Fe<sub>2</sub>La<sub>7</sub>Zn [P4/mbm] was studied in r2SCAN meta-GGA, where its highest spin moment in any atom-centred sphere equals 2.51 Bohr magnetons and its altermagnetic stabilisation energy, min E<sub>other</sub> − min E<sub>AM</sub> equals -69 meV per magnetic atom. Within r2SCAN meta-GGA, FeMn<sub>2</sub>Si [Pmmm] is found to have a highest spin moment in any atom-centred sphere of 3.09 Bohr magnetons. RbUBr5 [C2/c] was studied in r2SCAN+U, where its highest spin moment in any atom-centred sphere equals 1.96 Bohr magnetons, its average spin splitting within 1 eV below the valence band maximum equals 0.013 eV, its avg. spin splitting (CBM to CBM + 1 eV) equals 0.011 eV and its altermagnetic stabilisation energy, min E<sub>other</sub> − min E<sub>AM</sub> equals 0.0 meV per magnetic atom. VCr2Si [P42/mmc] was studied in r2SCAN meta-GGA, where its highest spin moment in any atom-centred sphere equals 0.53 Bohr magnetons. CuO<sub>3</sub>Sr<sub>2</sub> [Immm] was studied in r2SCAN meta-GGA, where its highest spin moment in any atom-centred sphere equals 0.46 Bohr magnetons. When it is measured, the ordered moment is 0.06 μB (orthorhombic chain cuprate, single crystal, for Cu, muon spin rotation and neutron diffraction). La<sub>2</sub>Se<sub>6</sub>Tl<sub>3</sub>U [C2/m] was studied in r2SCAN+rVV10, where its highest spin moment in any atom-centred sphere equals 2.62 Bohr magnetons. Within r2SCAN+U, FeNaO<sub>2</sub> [P4<sub>1</sub>2<sub>1</sub>2] is found to have a highest spin moment in any atom-centred sphere of 3.70 Bohr magnetons, an average spin splitting within 1 eV below the valence band maximum of 0.026 eV, an avg. spin splitting (CBM to CBM + 1 eV) of 0.010 eV and an altermagnetic stabilisation energy, min E<sub>other</sub> − min E<sub>AM</sub> of 65 meV per magnetic atom. Experiment gives FeNaO2 (β, Pna21) an ordered moment of 4.2 μB (for Fe, 290 K). CeIrSn [P-62m] was studied in r2SCAN meta-GGA, where its highest spin moment in any atom-centred sphere equals 0.75 Bohr magnetons.